DFT results

MgCo₄Ge₆(0 0 1) surface (I4̄2m, No. 121), 4.3 Å film by PBEsol+DMFT -> electronic specific heat coefficient 36.84 mJ/(mol K²)
Mg₂Pt₂Zn (Immm, No. 71) by r²SCAN -> E_above_hull 0.0 meV per atom, E_coh per atom 4.03 eV per atom, total DOS at the Fermi energy 0.29 per eV per atom, Sommerfeld parameter γ from the bare DOS at EF 3.40 mJ/(mol K²), density ρ 9.84 g/cm³, formation energy E_f calculated with spin–orbit coupling (SOC) -0.749 eV per atom
CuRuO₄ (P2₁/c, No. 14) by r²SCAN -> E_above_hull 36 meV per atom, E_coh per atom 4.44 eV per atom, total DOS at the Fermi energy 0.55 per eV per atom, Sommerfeld parameter γ from the bare DOS at EF 7.80 mJ/(mol K²), density ρ 6.26 g/cm³
ordered Zr₀.₇₅Ti₀.₂₅Sb (P3m1, No. 156) by PBEsol+DMFT -> electronic specific heat coefficient 2.318 mJ/(mol K²)
Cr2VO6 (Pbcn) by r2SCAN+U -> E_above_hull 72 meV per atom, total DOS at the Fermi energy 0.33 per eV per atom, Sommerfeld parameter γ from the bare DOS at EF 7.11 mJ/(mol K²), density ρ 4.54 g/cm³
W2Mo3Si3 (Ibam) by r²SCAN -> E_above_hull 18 meV per atom, E_coh per atom 6.16 eV per atom, total DOS at the Fermi energy 0.47 per eV per atom, Sommerfeld parameter γ from the bare DOS at EF 8.88 mJ/(mol K²), density ρ 10.79 g/cm³, formation energy E_f calculated with spin–orbit coupling (SOC) -0.293 eV per atom
amorphous Bi59Nb41 oxide by r2SCAN+rVV10 (remark: a learned potential made the glass) -> phonon entropy Sph (T = 300 K) 2.99 k_B per atom, ZPVE 59.6 meV per atom
NiPtNbO6 (P42nm) by r2SCAN+U -> E_above_hull 61 meV per atom, total DOS at the Fermi energy 0.30 per eV per atom, Sommerfeld parameter γ from the bare DOS at EF 6.48 mJ/(mol K²), density ρ 7.40 g/cm³, formation energy E_f calculated with spin–orbit coupling (SOC) -1.660 eV per atom
Mo2Br7Cl (Cm) by PBEsol+DMFT -> electronic specific heat coefficient 46.96 mJ/(mol K²)
L12 LaSn₃ (Pm3̄m, No. 221) by r²SCAN -> E_above_hull 3 meV per atom, E_coh per atom 3.99 eV per atom, total DOS at the Fermi energy 0.71 per eV per atom, Sommerfeld parameter γ from the bare DOS at EF 6.64 mJ/(mol K²), density ρ 7.43 g/cm³, formation energy E_f calculated with spin–orbit coupling (SOC) -0.559 eV per atom [measured: Sommerfeld coefficient = 11.6 mJ/(mol K²), formation enthalpy = -243 kJ/mol (by direct calorimetry)]
CaCuGe₃ (P2/m, No. 10) by r²SCAN -> E_above_hull 61 meV per atom, E_coh per atom 3.84 eV per atom, total DOS at the Fermi energy 0.27 per eV per atom, Sommerfeld parameter γ from the bare DOS at EF 3.15 mJ/(mol K²), density ρ 5.55 g/cm³
Y₂NiAl₃ (P6₃/mmc, No. 194) by r²SCAN -> E_above_hull 57 meV per atom, E_coh per atom 4.50 eV per atom, total DOS at the Fermi energy 0.71 per eV per atom, Sommerfeld parameter γ from the bare DOS at EF 9.96 mJ/(mol K²), density ρ 4.68 g/cm³
TiB (Pnma) by r²SCAN -> mean linear thermal expansivity at 300 K 5.777 ×10⁻⁶ K⁻¹, overall Grueneisen parameter (T = 300 K) 1.327, isobaric heat capacity Cp at T = 300 K 36.08 J/(mol K), entropy (298.15 K) 27.48 J/(mol K) [measured: linear thermal expansion coefficient = 8.6 10⁻⁶/K, standard entropy = 24.24 J/(mol K) (298 K)]
CaPd₂Al₂ (I4/mmm, No. 139) by r²SCAN -> E_above_hull 53 meV per atom, E_coh per atom 4.27 eV per atom, total DOS at the Fermi energy 0.42 per eV per atom, Sommerfeld parameter γ from the bare DOS at EF 4.90 mJ/(mol K²), density ρ 5.38 g/cm³
TlBiPo₂ (R3̄m, No. 166) by r2SCAN+rVV10 -> heat capacity Cv at 50 K 78.0 J/(mol K), heat capacity Cv at 100 K 93.6 J/(mol K), heat capacity Cv at 200 K 98.0 J/(mol K), heat capacity Cv at 298 K 99.2 J/(mol K), heat capacity Cv at 600 K 99.6 J/(mol K), heat capacity Cv at 1000 K 99.6 J/(mol K)
In₁₂Ag₅Ge₁₇Te₆₆ glass by r2SCAN+rVV10 (remark: a learned potential made the glass) -> phonon entropy Sph (T = 300 K) 5.87 k_B per atom, ZPVE 18.4 meV per atom
TiPtSi (F4̄3m, No. 216) by r²SCAN -> lowest zone-center optical phonon frequency (negative if imaginary) 256.8 cm⁻¹, mean linear thermal expansivity at 300 K 6.279 ×10⁻⁶ K⁻¹, overall Grueneisen parameter (T = 300 K) 1.557, isobaric heat capacity Cp at T = 300 K 67.08 J/(mol K), entropy (298.15 K) 77.88 J/(mol K)
amorphous Fe63.8P15V11.2C10 by r²SCAN (remark: a learned potential made the glass) -> phonon entropy Sph (T = 300 K) 3.18 k_B per atom, ZPVE 45.6 meV per atom
Ra₂Cu₃O₄Cl₂ (I4/mmm, No. 139) by r²SCAN -> E_above_hull 5 meV per atom, E_coh per atom 4.32 eV per atom, total DOS at the Fermi energy 0.14 per eV per atom, Sommerfeld parameter γ from the bare DOS at EF 3.6 mJ/(mol K²), density ρ 5.63 g/cm³, formation energy E_f calculated with spin–orbit coupling (SOC) -1.718 eV per atom
Fe₆BSiGe (P6̄, No. 174) by PBEsol+DMFT -> electronic specific heat coefficient 221.04 mJ/(mol K²)
Li₃MgNiO₂F₃ (I4mm, No. 107) by harmonic phonons (r2SCAN, with PBEsol+U's Born charges) -> upper-to-lower edge frequency ratio of the lowest phonon band gap (r2SCAN, 1 if no gap) 1, zero-point energy (ZPE) calculated with r2SCAN 62.9 meV per atom, lattice vibrational entropy (r2SCAN, T = 298 K) 174 J/(mol K), CV(298 K) from r2SCAN harmonic phonons 198 J/(mol K), r2SCAN harmonic volumetric specific heat at 298 K 3.83 MJ/(m³·K)
MnRhAs₂ (Pmc2₁, No. 26) by r²SCAN -> E_above_hull 74 meV per atom, E_coh per atom 4.05 eV per atom, total DOS at the Fermi energy 0.41 per eV per atom, Sommerfeld parameter γ from the bare DOS at EF 3.84 mJ/(mol K²), density ρ 8.03 g/cm³
TiSe (Pnma) by PBEsol+DMFT -> electronic specific heat coefficient 3.206 mJ/(mol K²)
BaZnAlSi₂ (I4̄m2, No. 119) by r²SCAN -> E_above_hull 73 meV per atom, E_coh per atom 3.58 eV per atom, total DOS at the Fermi energy 0.39 per eV per atom, Sommerfeld parameter γ from the bare DOS at EF 4.55 mJ/(mol K²), density ρ 4.54 g/cm³
MgBeS₂ (I4̄2d, No. 122) by r2SCAN, harmonic, at constant volume -> CV(298 K) from r2SCAN harmonic phonons 80.8 J/(mol K)
Sr₂CuAuP₂ (P6̄m2, No. 187) by r²SCAN -> E_above_hull 21 meV per atom, E_coh per atom 3.93 eV per atom, total DOS at the Fermi energy 0.10 per eV per atom, Sommerfeld parameter γ from the bare DOS at EF 1.44 mJ/(mol K²), density ρ 6.25 g/cm³, formation energy E_f calculated with spin–orbit coupling (SOC) -0.992 eV per atom
WC-type RuB by PBEsol+DMFT -> electronic specific heat coefficient 1.380 mJ/(mol K²)
Ba₂Pd₆As₃ (P6̄2m, No. 189) by r²SCAN -> E_above_hull 52 meV per atom, E_coh per atom 4.11 eV per atom, total DOS at the Fermi energy 0.24 per eV per atom, Sommerfeld parameter γ from the bare DOS at EF 6.2 mJ/(mol K²), density ρ 8.28 g/cm³
Pt₃Pb crystal by r²SCAN -> relative volume of formation -10.98 %, formation energy relative to the pure elements -45.56 kJ/mol, reaction energy for formation from competing phases 13.36 kJ/mol, elastic modulus 134.200 GPa, incompressibility 192.0 GPa, modulus of rigidity 48.5 GPa
ThNCl (P4/nmm, No. 129) by r²SCAN -> phonon entropy Sph(50 K) 8.7 J/(mol K), phonon entropy Sph(100 K) 28.5 J/(mol K), phonon entropy Sph(200 K) 61.2 J/(mol K), phonon entropy Sph(298 K) 85.2 J/(mol K), phonon entropy Sph(600 K) 132.9 J/(mol K), phonon entropy Sph(1000 K) 170.1 J/(mol K)
KCeCuCl₆ (C2/c, No. 15) by r2SCAN+rVV10 -> E_above_hull 78 meV per atom, E_coh per atom 3.86 eV per atom, total DOS at the Fermi energy 1.08 per eV per atom, Sommerfeld parameter γ from the bare DOS at EF 22.95 mJ/(mol K²), density ρ 2.91 g/cm³
Fe₂Sb (P4/nmm, No. 129) by r²SCAN -> E_above_hull 42 meV per atom, E_coh per atom 3.92 eV per atom, total DOS at the Fermi energy 0.40 per eV per atom, Sommerfeld parameter γ from the bare DOS at EF 2.79 mJ/(mol K²), density ρ 7.93 g/cm³, formation energy E_f calculated with spin–orbit coupling (SOC) 0.045 eV per atom